With PET-OMAD-S (machine-learned potential), we obtain for RuRh (P-6m2, #187) a lowest zone-centre optic mode frequency (negative when imaginary) of 188.4 cm-1, a direction-averaged CLTE at 300 K of 6.526 ×10⁻⁶ K⁻¹, a CTE perpendicular to c at 300 K of 4.608 ×10⁻⁶ K⁻¹, a CTE ∥ c at 300 K of 10.36 ×10⁻⁶ K⁻¹, a mode-averaged Grüneisen parameter at T = 300 K of 2.108 and a heat capacity at constant pressure (300 K) of 46.94 J/(mol K).
Calculations on Ca36Mg45Zr19 glass with r2SCAN meta-GGA (remark: a learned potential made the glass; the alloy has partly unmixed) yield a vibrational entropy (300 K) of 4.55 k_B per atom and a zero point energy EZP of 26.6 meV per atom.
With PBEsol, harmonic, at constant volume, we obtain for RaZn7Sc16O32 (P-43m, #215) a PBEsol harmonic phonon heat capacity CV at 298 K of 1098 J/(mol K).
With r2SCAN meta-GGA, we obtain for Sr3PtAu3 (C2/m, #12) a hull distance of 32 meV per atom, a cohesive energy of the solid of 3.86 eV/atom, a density of states at the Fermi level of 0.37 per eV per atom, a Sommerfeld parameter γ from the bare DOS at EF of 6.09 mJ/(mol K²), a calculated density of 9.04 g/cm^3 and a formation energy per atom including spin-orbit coupling of -0.794 eV/atom.
With r2SCAN meta-GGA, we obtain for La2PtGa8 (P4/mmm, #123) a hull distance of 157 meV per atom, a cohesive energy of the solid of 3.85 eV/atom, a density of states at the Fermi level of 0.35 per eV per atom, a Sommerfeld parameter γ from the bare DOS at EF of 9.0 mJ/(mol K²), a calculated density of 7.56 g/cm^3 and a formation energy per atom including spin-orbit coupling of -0.553 eV/atom.
With a learned potential, harmonic, at constant volume, without any electrons' part, on a structure that the potential relaxed and DFT didn't, we obtain for Ta2Co2CuGe (Cmcm) (element: Ge) a harmonic phonon heat capacity at 298 K calculated with a machine-learned potential of 139.8 J/(mol K).
Calculations on wurtzite copper hydride (CuH) with r2SCAN meta-GGA yield a heat capacity at 50 K and constant volume of 14.2 J/(mol K), a heat capacity at 100 K and constant volume of 20.8 J/(mol K), a heat capacity at 200 K and constant volume of 24.4 J/(mol K), a heat capacity at 298 K and constant volume of 28.0 J/(mol K), a heat capacity at 600 K and constant volume of 39.2 J/(mol K) and a heat capacity at 1000 K and constant volume of 45.2 J/(mol K).
Calculations on Co2Ni3Cu (P-3m1, #164) with r2SCAN meta-GGA yield a hull distance of 70 meV per atom, a cohesive energy of the solid of 4.50 eV/atom, a density of states at the Fermi level of 0.85 per eV per atom, a Sommerfeld parameter γ from the bare DOS at EF of 11.94 mJ/(mol K²) and a calculated density of 9.20 g/cm^3.
Calculations on EuSbO4 (P2_1/c, #14) with r2SCAN meta-GGA yield an entropy of lattice vibrations at 50 K of 7.2 J/(mol K), an entropy of lattice vibrations at 100 K of 28.8 J/(mol K), an entropy of lattice vibrations at 200 K of 76.8 J/(mol K), an entropy of lattice vibrations at 298 K of 118.2 J/(mol K), an entropy of lattice vibrations at 600 K of 208.2 J/(mol K) and an entropy of lattice vibrations at 1000 K of 280.8 J/(mol K).
Calculations on La2Zn2Ga (C2/m, #12) with r2SCAN meta-GGA yield a hull distance of 34 meV per atom, a cohesive energy of the solid of 3.21 eV/atom, a density of states at the Fermi level of 0.56 per eV per atom, a Sommerfeld parameter γ from the bare DOS at EF of 6.60 mJ/(mol K²) and a calculated density of 6.49 g/cm^3.
Calculations on Ca3MgAl3Ge2 (P-62m) with r2SCAN meta-GGA yield a hull distance of 90 meV per atom, a cohesive energy of the solid of 3.38 eV/atom, a density of states at the Fermi level of 0.28 per eV per atom, a Sommerfeld parameter γ from the bare DOS at EF of 6.03 mJ/(mol K²) and a calculated density of 3.10 g/cm^3.
Calculations on Hf2SnV2S10 (P-3m1, #164) with PBEsol+DMFT yield an electronic specific heat coefficient of 75.98 mJ/(mol K²).
Calculations on La3Ir2Ga9 (Immm, #71) with r2SCAN meta-GGA yield a hull distance of 100 meV per atom, a cohesive energy of the solid of 4.35 eV/atom, a density of states at the Fermi level of 0.42 per eV per atom, a Sommerfeld parameter γ from the bare DOS at EF of 14.0 mJ/(mol K²), a calculated density of 8.74 g/cm^3 and a formation energy per atom including spin-orbit coupling of -0.665 eV/atom.
Calculations on Ti3O5 (C2/m) with r2SCAN+U yield a heat capacity at 50 K and constant volume of 11.2 J/(mol K), a heat capacity at 100 K and constant volume of 48.0 J/(mol K), a heat capacity at 200 K and constant volume of 114.4 J/(mol K), a heat capacity at 298 K and constant volume of 149.6 J/(mol K), a heat capacity at 600 K and constant volume of 184.0 J/(mol K) and a heat capacity at 1000 K and constant volume of 193.6 J/(mol K). In experiments on Ti3O5 (C2/m), the heat capacity is 154.8 J/(mol K) (298.15 K, evaluated compilation).
With PBEsol+DMFT, we obtain for Ru4IrRhSi2 (P-4m2, #115) an electronic specific heat coefficient of 27.144 mJ/(mol K²).
With r2SCAN meta-GGA, we obtain for Y3Ni4In2 (C2/m, #12) a hull distance of 75 meV per atom, a cohesive energy of the solid of 4.40 eV/atom, a density of states at the Fermi level of 0.66 per eV per atom, a Sommerfeld parameter γ from the bare DOS at EF of 14.04 mJ/(mol K²) and a calculated density of 6.98 g/cm^3.
With PBEsol+DMFT, we obtain for Hf2V3N5 (P-6m2, #187) an electronic specific heat coefficient of 11.65 mJ/(mol K²).
Calculations on Hf4RuAlC2 (P-6m2, #187) with PBEsol+DMFT yield an electronic specific heat coefficient of 10.088 mJ/(mol K²).
Calculations on barium trisulfide (BaS3) (Aea2, #41) with r2SCAN+rVV10 yield a heat capacity at 50 K and constant volume of 36.4 J/(mol K), a heat capacity at 100 K and constant volume of 62.4 J/(mol K), a heat capacity at 200 K and constant volume of 83.2 J/(mol K), a heat capacity at 298 K and constant volume of 90.8 J/(mol K), a heat capacity at 600 K and constant volume of 97.2 J/(mol K) and a heat capacity at 1000 K and constant volume of 98.8 J/(mol K).
With PET-OMAD-S (machine-learned potential), we obtain for B2 PdCu a direction-averaged CLTE at 300 K of 14.07 ×10⁻⁶ K⁻¹, a mode-averaged Grüneisen parameter at T = 300 K of 2.340, a heat capacity at constant pressure (300 K) of 48.76 J/(mol K) and an absolute entropy at 298.15 K of 69.70 J/(mol K).
With PBEsol+DMFT, we obtain for WIrNi4 (F-43m) an electronic specific heat coefficient of 24.978 mJ/(mol K²).
With DFT (PBEsol), we obtain for AuAgSe4 (P2/c, #13) a lowest zone-centre optic mode frequency (negative when imaginary) of 53.22 cm-1, a direction-averaged CLTE at 300 K of 14.88 ×10⁻⁶ K⁻¹, a mode-averaged Grüneisen parameter at T = 300 K of 1.021, a heat capacity at constant pressure (300 K) of 145.98 J/(mol K) and an absolute entropy at 298.15 K of 245.94 J/(mol K).
With r2SCAN meta-GGA, we obtain for CrPt3Cu2 (Cmmm) a hull distance of 2 meV per atom, a cohesive energy of the solid of 5.01 eV/atom, a density of states at the Fermi level of 0.65 per eV per atom, a Sommerfeld parameter γ from the bare DOS at EF of 9.18 mJ/(mol K²), a calculated density of 15.4 g/cm^3 and a formation energy per atom including spin-orbit coupling of -0.271 eV/atom.
Calculations on Zn2BeO3 (Cmc21) with r2SCAN+rVV10, harmonic yield an upper-to-lower edge frequency ratio of the lowest phonon band gap (r2SCAN, 1 if no gap) of 1.28, a r2SCAN-calculated energy of zero-point motion of 77.5 meV per atom and a vibrational entropy S_vib at 298 K (r2SCAN) of 100.2 J/(mol K).
Calculations on DyCu3Ga2 (P6/mmm, #191) with r2SCAN meta-GGA yield a hull distance of 68 meV per atom, a density of states at the Fermi level of 0.41 per eV per atom, a Sommerfeld parameter γ from the bare DOS at EF of 5.82 mJ/(mol K²) and a calculated density of 8.76 g/cm^3.
Calculations on YZr3C2S2 (P3m1) with r2SCAN meta-GGA yield a hull distance of 82 meV per atom, a cohesive energy of the solid of 6.81 eV/atom, a density of states at the Fermi level of 0.37 per eV per atom, a Sommerfeld parameter γ from the bare DOS at EF of 6.96 mJ/(mol K²) and a calculated density of 5.74 g/cm^3.
With PBEsol+DMFT, we obtain for Ti2Ag (I4/mmm, #139) (-2.25% [001] uniaxial strain) an electronic specific heat coefficient of 4.155 mJ/(mol K²).
Calculations on a (010)-oriented Nb2WTiO8 surface (Cmmm, #65) (d_slab = 6.9 Å) with PBEsol+DMFT yield an electronic specific heat coefficient of 22.25 mJ/(mol K²).
With r2SCAN meta-GGA, we obtain for Y2InSi2 (Pbam, #55) a hull distance of 12 meV per atom, a cohesive energy of the solid of 4.74 eV/atom, a density of states at the Fermi level of 0.30 per eV per atom, a Sommerfeld parameter γ from the bare DOS at EF of 3.60 mJ/(mol K²) and a calculated density of 5.26 g/cm^3.
Calculations on amorphous HfLaAlOxNy (Hf:La:Al = 71:23:6, O:N = 64:36) with r2SCAN+rVV10 (remark: a learned potential made the glass) yield a vibrational entropy (300 K) of 2.63 k_B per atom and a zero point energy EZP of 64.5 meV per atom.
With r2SCAN meta-GGA, we obtain for ZrCuAu (I4mm) a hull distance of 61 meV per atom, a cohesive energy of the solid of 4.72 eV/atom, a density of states at the Fermi level of 0.33 per eV per atom, a Sommerfeld parameter γ from the bare DOS at EF of 2.34 mJ/(mol K²), a calculated density of 11.38 g/cm^3 and a formation energy per atom including spin-orbit coupling of -0.406 eV/atom.
With PBEsol+DMFT, we obtain for orthorhombic chromium monoboride (CrB) (+4.5% shear deformation between [001] and [100]) an electronic specific heat coefficient of 4.100 mJ/(mol K²).